[r²SCAN+U] CuMg6MnO8 (P4/mmm): energy above hull (E_hull) = 66 meV atom⁻¹, density of states at the Fermi energy = 0.12 per eV per atom, bare Sommerfeld coefficient = 4.5 mJ/(mol K²), volumetric mass density = 4.28 g cm⁻³
[DFT (r2SCAN)] Pd2Au3 (P4/mmm): energy above hull (E_hull) = 33 meV atom⁻¹, cohesive energy E_c = 3.77 eV/atom, density of states at the Fermi energy = 0.37 per eV per atom, bare Sommerfeld coefficient = 4.40 mJ/(mol K²), volumetric mass density = 16.12 g cm⁻³, E_form (SOC) = -0.080 eV/atom
[DFT (r2SCAN)] Na3Gd(BO3)2 (P2_1/c): constant-volume heat capacity at 50 K = 40 J/(mol K), constant-volume heat capacity at 100 K = 107 J/(mol K), constant-volume heat capacity at 200 K = 176 J/(mol K), constant-volume heat capacity at 298 K = 212 J/(mol K), constant-volume heat capacity at 600 K = 263 J/(mol K), constant-volume heat capacity at 1000 K = 283 J/(mol K)
[PBEsol+DMFT] VGaO2 (R-3m): Sommerfeld parameter γ = 12.788 mJ/(mol K²)
[DFT (r2SCAN)] NdNi2P2 (I4/mmm): energy above hull (E_hull) = 0.0 meV atom⁻¹, density of states at the Fermi energy = 0.34 per eV per atom, bare Sommerfeld coefficient = 4.00 mJ/(mol K²), volumetric mass density = 7.28 g cm⁻³
[r²SCAN+rVV10] C8H24Br3N4O4Pd (C2): energy above hull (E_hull) = 160 meV atom⁻¹, cohesive energy E_c = 3.99 eV/atom, density of states at the Fermi energy = 0.009 per eV per atom, bare Sommerfeld coefficient = 0.9 mJ/(mol K²), volumetric mass density = 2.37 g cm⁻³
[PBEsol+DMFT] Nb4Ru2CoCu (Amm2): Sommerfeld parameter γ = 18.296 mJ/(mol K²)
[r²SCAN+rVV10] In2Bi (Cmcm): energy above hull (E_hull) = 23 meV atom⁻¹, cohesive energy E_c = 2.62 eV/atom, density of states at the Fermi energy = 0.44 per eV per atom, bare Sommerfeld coefficient = 3.09 mJ/(mol K²), volumetric mass density = 8.53 g cm⁻³, E_form (SOC) = -0.010 eV/atom [experiment: In2Bi (P63/mmc): Sommerfeld coefficient 10.62 mJ/(mol K²) (at a low temperature, by relaxation calorimetry, on a polycrystal)]
[DFT (r2SCAN)] Lu2Co3Si5 (C2/c): energy above hull (E_hull) = 0.0 meV atom⁻¹, cohesive energy E_c = 5.31 eV/atom, density of states at the Fermi energy = 0.30 per eV per atom, bare Sommerfeld coefficient = 7.0 mJ/(mol K²), volumetric mass density = 7.87 g cm⁻³
[PET-OMAD-S (machine-learned potential)] Ca3SSe2 (Immm): lowest q = 0 optical phonon frequency ν_opt (minus sign if imaginary) = 105.1 cm⁻¹, orientation-averaged linear thermal expansion coefficient α_L(300 K) = 14.88 ppm/°C, overall Grueneisen parameter (T = 300 K) = 1.459, heat capacity at constant pressure (300 K) = 144.30 J/(mol K), absolute entropy at 298.15 K = 199.38 J/(mol K)
[DFT (r2SCAN)] Ca2Pt4AuGe3 (P-4m2): energy above hull (E_hull) = 56 meV atom⁻¹, cohesive energy E_c = 4.95 eV/atom, density of states at the Fermi energy = 0.51 per eV per atom, bare Sommerfeld coefficient = 12.1 mJ/(mol K²), volumetric mass density = 11.11 g cm⁻³, E_form (SOC) = -0.728 eV/atom
[DFT (r2SCAN)] Sr2AgZn6Al (C2/m): energy above hull (E_hull) = 91 meV atom⁻¹, cohesive energy E_c = 2.08 eV/atom, density of states at the Fermi energy = 0.45 per eV per atom, bare Sommerfeld coefficient = 10.7 mJ/(mol K²), volumetric mass density = 5.39 g cm⁻³
[DFT (r2SCAN)] Sr2Ir4Ge3As (P-4m2): energy above hull (E_hull) = 57 meV atom⁻¹, cohesive energy E_c = 5.32 eV/atom, density of states at the Fermi energy = 0.43 per eV per atom, bare Sommerfeld coefficient = 10.2 mJ/(mol K²), volumetric mass density = 10.92 g cm⁻³, E_form (SOC) = -0.650 eV/atom
[DFT (r2SCAN)] Y4MgZn2Al (R-3m): energy above hull (E_hull) = 34 meV atom⁻¹, cohesive energy E_c = 3.41 eV/atom, density of states at the Fermi energy = 0.85 per eV per atom, bare Sommerfeld coefficient = 16.00 mJ/(mol K²), volumetric mass density = 4.63 g cm⁻³
[DFT (r2SCAN)] La2NbIr4Si3 (P-4m2): energy above hull (E_hull) = 20 meV atom⁻¹, cohesive energy E_c = 6.70 eV/atom, density of states at the Fermi energy = 0.67 per eV per atom, bare Sommerfeld coefficient = 15.8 mJ/(mol K²), volumetric mass density = 11.13 g cm⁻³, E_form (SOC) = -1.016 eV/atom
[r²SCAN+U] Y2CoGeO6 (P2_1/c): constant-volume heat capacity at 50 K = 22 J/(mol K), constant-volume heat capacity at 100 K = 73 J/(mol K), constant-volume heat capacity at 200 K = 153 J/(mol K), constant-volume heat capacity at 298 K = 193 J/(mol K), constant-volume heat capacity at 600 K = 233 J/(mol K), constant-volume heat capacity at 1000 K = 243 J/(mol K)
[DFT (r2SCAN)] BaCdP2O7 (P-1): S_vib at 50 K = 23 J/(mol K), S_vib at 100 K = 70 J/(mol K), S_vib at 200 K = 154 J/(mol K), S_vib at 298 K = 221 J/(mol K), S_vib at 600 K = 372 J/(mol K), S_vib at 1000 K = 499 J/(mol K)
[r²SCAN+rVV10] amorphous GeTeSe (atomic ratio Ge:Te:Se = 42:29:29) (remark: a learned potential made the glass): vibrational entropy at 300 K = 5.18 k_B per atom, ZPE = 23.8 meV atom⁻¹
[r²SCAN+rVV10] Fr2Cu2Cl5 (Imma): energy above hull (E_hull) = 37 meV atom⁻¹, density of states at the Fermi energy = 0.26 per eV per atom, bare Sommerfeld coefficient = 5.40 mJ/(mol K²), volumetric mass density = 4.88 g cm⁻³, E_form (SOC) = -1.427 eV/atom
[DFT (r2SCAN)] LaYGaAl (F-43m): energy above hull (E_hull) = 109 meV atom⁻¹, cohesive energy E_c = 4.13 eV/atom, density of states at the Fermi energy = 0.37 per eV per atom, bare Sommerfeld coefficient = 3.48 mJ/(mol K²), volumetric mass density = 5.35 g cm⁻³
[DFT (r2SCAN)] TaMoPd4 (Pmmm): energy above hull (E_hull) = 92 meV atom⁻¹, cohesive energy E_c = 5.27 eV/atom, density of states at the Fermi energy = 0.59 per eV per atom, bare Sommerfeld coefficient = 8.34 mJ/(mol K²), volumetric mass density = 12.83 g cm⁻³, E_form (SOC) = -0.266 eV/atom
[DFT (r2SCAN)] AgPdInO4 (Imma): S_vib at 50 K = 16.8 J/(mol K), S_vib at 100 K = 46.9 J/(mol K), S_vib at 200 K = 105.0 J/(mol K), S_vib at 298 K = 154.7 J/(mol K), S_vib at 600 K = 261.8 J/(mol K), S_vib at 1000 K = 347.2 J/(mol K)
[DFT (r2SCAN)] La3Ir2Ga2 (Pbcm): energy above hull (E_hull) = 0.0 meV atom⁻¹, cohesive energy E_c = 5.36 eV/atom, density of states at the Fermi energy = 0.51 per eV per atom, bare Sommerfeld coefficient = 8.33 mJ/(mol K²), volumetric mass density = 9.47 g cm⁻³, E_form (SOC) = -0.818 eV/atom
[PBEsol+DMFT] Sc2Rh6B (Fm-3m): Sommerfeld parameter γ = 15.858 mJ/(mol K²)